- CFeHfRu₂ (C2/m, #12): PBEsol average volume per atom 12 A^3/atom
- filled skutterudite LaRu₄Sb₁₂: r2SCAN average volume per atom 24 A^3/atom
- Hf4CN (I41md): r2SCAN average volume per atom 16 A^3/atom
- Br₉Cs₃Ge₂Sn (P3̄m1, #164): r²SCAN+rVV10 average volume per atom 35 A^3/atom
- AgGe₂LaMg (I4̄m2, #119): r2SCAN average volume per atom 22 A^3/atom
- C₂FeGd₂ (C2/m, #12): r2SCAN average volume per atom 16 A^3/atom
- HfPu₂S₆Tl₃ (C2/m, #12): r²SCAN+rVV10 average volume per atom 25 A^3/atom
- NbRh2Al3 (P4/mmm): r2SCAN average volume per atom 14 A^3/atom
- AgAu₂Bi (P4/mmm, #123): r2SCAN average volume per atom 21 A^3/atom
- Cd₂MgSe₃ (C2, #5): r2SCAN average volume per atom 25 A^3/atom
- β-CNb₂ (P3̄1m, #162): PET-OMAD-S (machine-learned potential) average volume per atom 14 A^3/atom
- Fe₅Si (P3̄m1, #164): PET-OMat-S (machine-learned potential) average volume per atom 11 A^3/atom
- RbRhS₂ (R3m, #160): PBEsol average volume per atom 21 A^3/atom
- TiZn2Al (P4/mmm): PET-OMAD-S (machine-learned potential) average volume per atom 15 A^3/atom
- BrSSb (C2/m, #12), pressurized to 4 GPa: PBEsol+D3(BJ) average volume per atom 22 A^3/atom; vs measured: BrSSb (Pnma) at ambient pressure: volume = 26.18 Å³/atom (diffraction)
- AlKO₂ (I4̄2d, #122): PBEsol average volume per atom 14 A^3/atom; vs measured: AlKO2 (Pbca): volume = 14.35 Å³/atom (diffraction)